DFT results

| compound | space group | case | theory | remark | result | lab value |
|---|---|---|---|---|---|---|
| CdxCr1−xSe (x = 0.625) | P6_3mc | random alloy | r²SCAN+rVV10 | - | mixing energy 35.5 meV per atom; enthalpic interaction parameter 0.303 eV per shared site; net spin magnetization 0.75 μB/atom; crystal density 5.28 g/cm3; excess volume over the linear Vegard interpolation between end members -0.4 % | - |
| TiZrSnC | P-6m2 | - | r2SCAN meta-GGA | - | DOS near EF (about ±0.2 eV) 0.422 states/eV per atom | - |
| Be5Pt | F-43m | - | MS2 | doubtful: the gap is so narrow that the bands may be crossed or inverted | theoretical direct band gap 0.881 eV | - |
| Y6Ni2Ag | Immm | - | r2SCAN meta-GGA | - | bulk modulus K 59 GPa | - |
| Nb2Si | I4/mcm | - | r2SCAN meta-GGA | - | λ 0.40; relative contribution of the three lowest phonon branches to λ 43 %; Tc 0.32 K; superconducting Tc from anisotropic theory 0.41 K; McMillan superconducting critical temperature 0.37 K; superconducting transition temperature from the Allen–Dynes formula 0.37 K | - |
| NaAgH3 | I4/mmm | - | PET-OMat-S (machine-learned potential) | without LO-TO splitting | maximum zone-center phonon frequency (no LO-TO splitting) 1258 cm-1 | - |
| MgCrF6 | R-3 | - | HSE06 hybrid DFT | - | high-frequency dielectric constant ε∞ 2.35; RI 1.53; birefringence Δn 0.006; R (below Eg) 0.044; high-frequency polarizability α∞ 7.12 Å³ per formula unit | - |
| SrOBr | C2/m | external pressure of 1.5 GPa | r²SCAN+D3(BJ) | - | distance from Br to its farthest first-shell neighbor 3.100 Å; volume change -9.985 % | - |
| NbPtGa2 | P4/mmm | - | r2SCAN meta-GGA | - | principal EFG component Vzz at the Nb site 1.69 ×10²¹ V/m²; EFG asymmetry (Nb) 0.00; unsigned quadrupole coupling constant (QCC) of Nb 13.1 MHz; highest Nb NQR frequency 2.18 MHz; principal EFG component Vzz at the Ga site 7.51 ×10²¹ V/m²; EFG asymmetry (Ga) 0.38 | - |
| Cu2SiS3 | Cmc2_1 | Cu-on-Si antisite defect | r²SCAN with HSE06 band edges | - | unpaired electron count at charge 0 1; unpaired electron count at charge -1 0.00; unpaired electron count at charge -2 1; unpaired electron count at charge -3 0.00 | - |
| MgI2(0001) covered by Zn2PN3(100) | - | - | r²SCAN+rVV10 with HSE06 band edges | - | Ev(film) - Ev(substrate) 1.42 eV; Ec(film) - Ec(substrate) 1.49 eV | - |
| Nb14WGe | Cmmm | - | r2SCAN meta-GGA | - | Nb 4d PDOS at EF (states/eV/Nb atom) 0.94; W 5d PDOS at EF (states/eV/W atom) 0.49; Ge 4s PDOS at EF (states/eV/Ge atom) 0.065; Ge 4p PDOS at EF (states/eV/Ge atom) 0.20 | - |
| CsHS3 | P2_1 | - | PET-OMat-S (machine-learned potential) | - | minimum optical phonon frequency ω_min at the Γ point (imaginary modes negative) 18.05 cm-1 | - |
| F-43m ZnTe(100) on Ia-3 AgSbF6(100) | - | - | r²SCAN+rVV10 with HSE06 band edges | - | Ev(film) - Ev(substrate) 2.51 eV; Ec(film) - Ec(substrate) 1.21 eV | - |
| RbLi2AcSb2 | P-3m1 | - | r²SCAN+rVV10 shifted to the HSE06 gap | - | theoretical absorption onset energy minus bandgap 0.60 eV; direct absorption edge (α = 10 μm⁻¹) 1.96 eV; α_direct at λ = 589 nm 38 per μm; ideal solar conversion efficiency of a 0.5 micron thick PV cell without phonon-assisted absorption 15.7 % | - |
| SrIrCuZn | R3m | - | r2SCAN meta-GGA | metallic, and in good metals electrons carry most of the heat | electronic thermal conductivity κe at 300 K estimated using the Wiedemann-Franz law 41 W/(m·K); Pugh ratio (K/G) 2.45; longitudinal speed of sound 3.75 km/s; transverse acoustic velocity 1.93 km/s; average acoustic velocity 2.16 km/s; Debye temperature 232 K; κph,min 0.55 W/(m·K) | - |
| TlPbPS4 | Pnma | - | r²SCAN+rVV10 | - | E_hull 0.0 meV per atom; cohesive energy of the solid 3.60 eV/atom; crystal density 5.42 g/cm3; SOC-corrected formation energy -0.492 eV/atom | density = 5.405 g/cm³ (orthorhombic, X-ray density) |
| C28H40N2 | P-1 | - | r²SCAN+rVV10 shifted to the HSE06 gap | - | direct absorption edge (α = 1 μm⁻¹) 3.51 eV; theoretical absorption onset energy minus bandgap 0.04 eV; direct absorption edge (α = 10 μm⁻¹) 5.14 eV; α_direct at λ = 589 nm 0.00 per μm; ideal solar conversion efficiency of a 0.5 micron thick PV cell without phonon-assisted absorption 0.8 % | - |
| NiAl(110) bonded to ζ-Fe2N-structured V2C(111) | - | - | r²SCAN+rVV10 | - | interfacial cleavage energy 3.14 J/m2; work of adhesion Wad (at most 2γ_metal) 3.14 J/m2; equilibrium wetting angle θeq 55 degrees; vertical distance across the interface 1.34 Å | - |
| M'-yttrium tantalate | - | - | DD-RSH-CAM with spin-orbit coupling | - | theoretical band gap 6.92 eV | optical gap = 5.1 eV (at an unstated temperature, from absorption and luminescence, on a powder) |
| CaMgNi2In4 | Amm2 | - | r2SCAN meta-GGA | - | spectral reflectance R(λ) at 450 nm 56 %; spectral reflectance R(λ) at 550 nm 55 %; spectral reflectance R(λ) at 633 nm 52 %; spectral reflectance R(λ) at 650 nm 52 % | - |
| amorphous Sn78Al22 oxide | - | - | r²SCAN with HSE06's shift | a learned potential made the glass | theoretical optical gap E_opt from Tauc extrapolation 2.475 eV; n (λ = 633 nm) 2.004 | - |
| SiSeS | Ima2 | - | r²SCAN+rVV10 | - | electron density-of-states effective mass 1.2 m₀; effective conduction band density of states (300 K) 3.3e+19 cm^-3; ΔE to next CB 1.22 eV; hole effective mass 2.0 m₀; valence-band density-of-states effective mass 3.4 m₀; effective DOS Nv (T = 300 K) 1.6e+20 cm^-3 | - |
| ScCo6Zn6 | Immm | - | r2SCAN meta-GGA | - | Bader partial charge averaged over Sc sites 1.62 e; Bader partial charge averaged over Co sites -0.26 e; Bader partial charge averaged over Zn sites -0.01 e | - |